Calculated properties

compound; space group; theory; result; measured
KW3Cl9; P-31m; r2SCAN+U; net moment 0.00 μB per atom; -
Mg₈Rh₂Ir; C2/m; r2SCAN; "mean Bader charge (Mg) 1.48 e; mean Bader charge (Rh) -3.71 e; mean Bader charge (Ir) -4.43 e"; -
K₂AgVCl₆; C2/m; r2SCAN+U+rVV10; "electrons per atom (filled shells, Cl 3p) 5.6; band centre from the valence band top (filled shells, Cl 3p) -2.63 eV"; -
GaAl3O6; P-1; r2SCAN; "mean phonon frequency (Ga) 265 cm-1; mean phonon frequency (Al) 437 cm-1; mean phonon frequency (O) 526 cm-1"; -
Ca₂VF₈; C2/m; r2SCAN+U; net moment 0.09 μB per atom; -
MgSi5C5; P3m1; HSE06 with spin-orbit coupling where it matters, at 300 K; density-of-states mass of the holes in HSE06 1.69 mₑ; -
Cd6S5Te; R3; PET-OMat-S (machine-learned potential); volume 27.7 Å³ per atom; -
LaPO₄ (lanthanum phosphate); P2₁/c; r2SCAN; "isotropic shear modulus 53.8 GPa; isotropic Young's modulus 140 GPa; elastic constant C11 253 GPa; elastic constant C12 74.6 GPa; elastic constant C13 71.1 GPa; elastic constant C44 47.0 GPa"; shear modulus 51 GPa (polycrystal), Young's modulus 151 GPa (polycrystal)
BaO; P63/mmc; r2SCAN; mean electron mass 0.64 electron masses; BaO (phase not stated): electron mass 0.86 m_e (500 to 700 K, polaron, Hall mobility)
orthorhombic Ag2SO4; Fddd; PBEsol; energy of formation -0.88 eV per atom; formation enthalpy -716 kJ/mol (298.15 K, evaluated thermochemical table)
HfCu₂P₂(10-11) surface; P-3m1; r2SCAN; surface energy 0.74 J/m²; -
ordered Cs₀.₅Rb₀.₅CuS; P2₁/m; r2SCAN+rVV10; "shear modulus 7.7 GPa; Young's modulus 20.6 GPa; Poisson ratio 0.33; density 3.68 g/cm³; hydrostatic bulk modulus 19.6 GPa; universal anisotropy index 1.7"; -